[DFT (r2SCAN)] Cu2Mg3ZnO6 (C2/m): bulk modulus B = 160 GPa
[DFT (r2SCAN)] InN (indium mononitride): bulk modulus B = 140 GPa; vs observed: bulk modulus = 125.5 GPa (powder, x-ray diffraction in a diamond-anvil cell)